Q: What does r²SCAN give for NdFeO3 [R-3c]?
A: The density ρ is 7.00 g/cm³ and the decomposition energy (negative if stable) is 22 meV atom⁻¹.
Experimentally, NdFeO3 (orthorhombic perovskite, Pnma) has a density of 6.97 g/cm³ (X-ray density).

Q: What does PBE give for MgMoPt [#216]?
A: The density ρ is 9.33 g/cm³, the decomposition energy (negative if stable) is 580 meV atom⁻¹, the E_coh is 4.44 eV per atom and the DOS at the Fermi level is 0.41 per eV per atom.

Task: estimate the r2SCAN+rVV10 result for RbBaAs [P63/mmc].
Answer: density ρ 4.85 g/cm³, decomposition energy (negative if stable) -55 meV atom⁻¹ and E_coh 3.03 eV per atom

Task: estimate the r2SCAN+U result for BaMnIrO₆ [#149].
Answer: density ρ 6.13 g/cm³ and decomposition energy (negative if stable) -24 meV atom⁻¹

Task: estimate the r2SCAN+U+rVV10 result for FeAu3Cl6 [P312].
Answer: density ρ 6.28 g/cm³

Q: What does r2SCAN+U give for CsCoO₂ [#98]?
A: The density ρ is 4.96 g/cm³ and the decomposition energy (negative if stable) is 47 meV atom⁻¹.

Q: What does r2SCAN+rVV10 give for GdV3Te6 [P-1]?
A: The density ρ is 6.25 g/cm³, the decomposition energy (negative if stable) is 83 meV atom⁻¹, the E_coh is 4.18 eV per atom and the DOS at the Fermi level is 0.35 per eV per atom.

Q: What does PBEsol give for BaGaGeH [#156]?
A: The density ρ is 5.691 g/cm³, the lattice parameter a is 4.311 Å and the cell length c is 5.087 Å.
Experiment gives BaGaGeH (P3m1) a = 4.334, c = 5.189 Å (diffraction).

Q: What does PBE give for HfV2 [R-3m]?
A: The density ρ is 9.52 g/cm³, the decomposition energy (negative if stable) is 20 meV atom⁻¹, the E_coh is 5.71 eV per atom and the DOS at the Fermi level is 1.98 per eV per atom.
As measured, HfV2 (Laves C15, Fd-3m) has a density of 9.3 g/cm³.

Task: estimate the r²SCAN result for Ba₂SrNbO₅(OH) [#4].
Answer: density ρ 5.46 g/cm³, decomposition energy (negative if stable) 27 meV atom⁻¹ and E_coh 5.74 eV per atom

Q: What does r²SCAN give for LiAgAu₂ [#123]?
A: The density ρ is 12.93 g/cm³, the decomposition energy (negative if stable) is 1 meV atom⁻¹, the E_coh is 3.15 eV per atom and the DOS at the Fermi level is 0.27 per eV per atom.

Q: What does r2SCAN+rVV10 give for BaCuP [P63/mmc]?
A: The density ρ is 5.59 g/cm³, the E_coh is 4.20 eV per atom and the DOS at the Fermi level is 0.09 per eV per atom.

Task: estimate the r2SCAN+rVV10 result for CsIn(SeO₃)₂ [#166].
Answer: density ρ 4.74 g/cm³, decomposition energy (negative if stable) -36 meV atom⁻¹ and E_coh 4.02 eV per atom

Q: What does r²SCAN give for BaEuBe₂Si₂ [#164]?
A: The density ρ is 4.58 g/cm³, the E_coh is 3.86 eV per atom and the DOS at the Fermi level is 0.62 per eV per atom.

Task: estimate the r²SCAN result for Fe₄Ni₄C [#139].
Answer: density ρ 8.08 g/cm³, decomposition energy (negative if stable) 146 meV atom⁻¹, E_coh 4.93 eV per atom and DOS at the Fermi level 0.60 per eV per atom

Task: estimate the r²SCAN result for Li₂ZnTeS [#156].
Answer: density ρ 3.90 g/cm³ and E_coh 3.05 eV per atom

Task: estimate the r²SCAN result for PbSeF6 [R-3].
Answer: density ρ 6.21 g/cm³, decomposition energy (negative if stable) 107 meV atom⁻¹ and E_coh 3.32 eV per atom

Task: estimate the r²SCAN result for BaPoO3 [Pna21].
Answer: density ρ 7.44 g/cm³, decomposition energy (negative if stable) -44 meV atom⁻¹ and E_coh 4.52 eV per atom

Task: estimate the r²SCAN result for Mn₄Ir₄P [#129].
Answer: density ρ 13.50 g/cm³, decomposition energy (negative if stable) 75 meV atom⁻¹, E_coh 5.43 eV per atom and DOS at the Fermi level 0.38 per eV per atom

Task: estimate the r2SCAN+rVV10 result for RbAlAs₂ [#136].
Answer: density ρ 3.95 g/cm³, decomposition energy (negative if stable) 12 meV atom⁻¹ and E_coh 3.28 eV per atom

Q: What does rev-vdW-DF2 give for MgZn2Cl6 [I212121]?
A: The density ρ is 2.67 g/cm³ and the decomposition energy (negative if stable) is 38 meV atom⁻¹.

Task: estimate the r²SCAN result for LiAlSe2 [Pna21].
Answer: density ρ 3.42 g/cm³, decomposition energy (negative if stable) -101 meV atom⁻¹ and E_coh 3.82 eV per atom

Q: What does r2SCAN+rVV10 give for Cs2K2TiO4 [I-42m]?
A: The density ρ is 3.28 g/cm³, the decomposition energy (negative if stable) is 73 meV atom⁻¹ and the E_coh is 4.41 eV per atom.

Q: What does r2SCAN+rVV10 give for Rb₂KPtGe₄ [#59]?
A: The density ρ is 4.70 g/cm³, the E_coh is 3.42 eV per atom and the DOS at the Fermi level is 0.173 per eV per atom.

Task: estimate the r2SCAN+rVV10 result for BiBr₂Cl [#12].
Answer: density ρ 4.92 g/cm³, decomposition energy (negative if stable) 10 meV atom⁻¹ and E_coh 2.64 eV per atom

Q: What does r²SCAN give for Fe₆Zn₂CN [#38]?
A: The density ρ is 7.28 g/cm³, the decomposition energy (negative if stable) is 62 meV atom⁻¹, the E_coh is 4.33 eV per atom and the DOS at the Fermi level is 0.42 per eV per atom.

Q: What does r2SCAN+rVV10 give for RbTe₄ [#14]?
A: The density ρ is 4.97 g/cm³, the decomposition energy (negative if stable) is 52 meV atom⁻¹ and the E_coh is 2.57 eV per atom.

Task: estimate the PBE result for double perovskite LiSr₂ReO₆ [#87].
Answer: density ρ 6.13 g/cm³ and E_coh 5.51 eV per atom

Task: estimate the r²SCAN result for K2HgIn6 [P-3m1].
Answer: density ρ 6.10 g/cm³, E_coh 2.03 eV per atom and DOS at the Fermi level 0.516 per eV per atom

Task: estimate the r²SCAN result for AgAlAsCl7 [P63mc].
Answer: density ρ 2.56 g/cm³, decomposition energy (negative if stable) 35 meV atom⁻¹ and E_coh 3.00 eV per atom

Task: estimate the r²SCAN result for FeSi [#221].
Answer: density ρ 6.87 g/cm³, E_coh 4.94 eV per atom and DOS at the Fermi level 0.129 per eV per atom
When FeSi (P213) is measured, the density is 6.1 g/cm³.

Task: estimate the r²SCAN result for Zr5As3P [P63/mcm].
Answer: density ρ 7.10 g/cm³, decomposition energy (negative if stable) 130 meV atom⁻¹, E_coh 5.70 eV per atom and DOS at the Fermi level 0.52 per eV per atom